DFT results

When Mg3 N2 (P63/mmc) is calculated with r2SCAN+D3(BJ), the ε(0) is 12.8. When Bi(SO4)F (C2/m) is calculated with r2SCAN, the ε(0) is 15.4. When GeO2 (P42/mnm) is measured, the static permittivity is 14.5 (single crystal, in the basal plane, infrared reflectance). We ran r2SCAN+D3(BJ)-ATM on alpha-cristobalite GeO2 (P41212) and found that its ε(0) is 5.5. When Ag3 P2 S8 Y1 (C2/c) is calculated with r2SCAN, the ε(0) is 10.0. Experiment gives ZnTe (F-43m) a static permittivity of 10.1 (zincblende, single crystal, clamped). We ran PBEsol on zinc-blende ZnTe and found that its ε(0) is 11.5. In experiments on Ba1 N6 (P21/m), the static permittivity is 7.7. We ran B3LYP on Ba1 N6 (P21/m) and found that its ε(0) is 7.6. When Ba2 Hf1 O4 (I4/mmm) is calculated with PBEsol, the ε(0) is 32.7. We ran PBEsol on O3 Si1 Zn1 (R32) (-1.5% biaxial strain in the (0001) plane) and found that its ε(0) is 15.5. When Mg4S3O5 (R3) is calculated with r2SCAN+D3(BJ)-ATM, the ε(0) is 15.8. We ran PBEsol on Rb2SrOsO6 (Fm-3m) (remark: doubtful) and found that its ε(0) is 15.8. We ran r2SCAN and r2SCAN+rVV10 on Br3 Nb1 O1 (P-421m) and found that its ε(0) is 7.8. We ran r2SCAN and r2SCAN+rVV10 on In(TeO3)Cl (P21/c) and found that its ε(0) is 13.3.